{"formula": "Rh₁₂Ir₃Cu", "sg": "P4/mmm, No. 123", "xc": "DFT-r2SCAN", "states at the Fermi level per eV per atom of its element (Rh 4d)": 1.12, "states at the Fermi level per eV per atom of its element (Ir 5d)": 1.10, "states at the Fermi level per eV per atom of its element (Cu 3d)": 0.56}
{"formula": "NaZnCl₃", "sg": "C2/c, No. 15", "xc": "r2SCAN+rVV10", "distance to the next valence band [eV]": 0.00}
{"formula": "MgHg₃Te₄", "sg": "P4̄3m, No. 215", "case": "La-on-Hg substitution (La(Hg))", "xc": "r2SCAN+rVV10 with HSE06 band edges", "transition level above valence band (+1/0) [eV]": 0.76, "transition level below conduction band (+1/0) [eV]": 0.00}
{"formula": "LaY₃Sc₄O₁₂", "sg": "Pm, No. 6", "case": "p-type transport", "xc": "HSE06 + spin-orbit coupling", "highest power factor over relaxation time (300 K) [×10¹⁰ W/(m K² s)]": 8.2, "highest power factor over relaxation time (600 K) [×10¹⁰ W/(m K² s)]": 16, "highest power factor over relaxation time (900 K) [×10¹⁰ W/(m K² s)]": 19}
{"formula": "MgTi2Pt2CuZn2", "sg": "P-4m2", "xc": "DFT-r2SCAN", "resistivity times mean free path along worst axis [×10⁻¹⁶ Ω m²]": 19.6}
{"formula": "HfNbGaC", "sg": "P-6m2", "xc": "DFT-r2SCAN", "volume [Å³ per atom]": 15.2}
{"formula": "MnTi3O8", "sg": "P63mc", "xc": "r2SCAN+U", "mean spins with what they induce (Mn) [μB]": 3}
{"formula": "Tb₂ZrSe₅", "sg": "Pnma, No. 62", "xc": "r2SCAN shifted to the HSE06 gap", "refractive index at 589 nm (along a)": 3.45, "refractive index at 589 nm (along b)": 3.63, "refractive index at 589 nm (along c)": 3.44}
{"formula": "Sr9Sn3N2", "sg": "P-3m1", "xc": "DFT-r2SCAN", "electrons per atom (filled shells, Sn 5s)": 1.7, "band centre from the Fermi level (filled shells, Sn 5s) [eV]": -6.15, "electrons per atom (filled shells, Sn 5p)": 4.3, "band centre from the Fermi level (filled shells, Sn 5p) [eV]": -0.67, "electrons per atom (filled shells, N 2p)": 4.9, "band centre from the Fermi level (filled shells, N 2p) [eV]": -1.54}
{"formula": "C₁₃H₁₅Cl₂NO₃Ru", "sg": "P1̄, No. 2", "xc": "r2SCAN+rVV10", "energy above hull [meV/atom]": 167, "cohesive energy [eV/atom]": 4.83, "density [g/cm³]": 1.87}
{"formula": "wolframite-type gallium orthotantalate", "case": "biaxial ε∥ = -2.4%, (001) plane", "observed": "unstrained GaTaO4 (P2/c): band gap = 4.61 eV (powder, diffuse reflectance)", "xc": "DFT-HSE06", "calculated band gap [eV]": 5.18}
{"formula": "PtSSe", "case": "Te-on-Se substitution (Te(Se)) (site 2 of 3) in a sheet, 1 of 9 replaced", "xc": "DFT-r2SCAN", "calculated widest gap near the Fermi level [eV]": 1.474, "calculated gap between filled and empty levels [eV]": 1.474}
{"formula": "ScAlN₂(100) [wurtzite (11-20)]/hexagonal MoTe₂(0001) heterostructure", "xc": "r2SCAN+rVV10 with HSE06 band edges", "valence offset (film less substrate) [eV]": 0.08, "conduction offset (film less substrate) [eV]": 3.08}
{"formula": "Y₆Al₂SiS₁₄", "sg": "P3, No. 143", "xc": "DFT-r2SCAN", "bulk modulus [GPa]": 67}
{"formula": "SrAg₂SbAs(100)", "sg": "P4/nmm, No. 129", "case": "film 4.6 angstroms in thickness", "xc": "r2SCAN+SOC", "calculated band gap [eV]": 0.00}
{"formula": "C₁₃H₁₄Br₂", "sg": "P1̄, No. 2", "xc": "r2SCAN+rVV10", "mean Bader charge (C) [e]": -0.05, "mean Bader charge (H) [e]": 0.05, "mean Bader charge (Br) [e]": -0.08}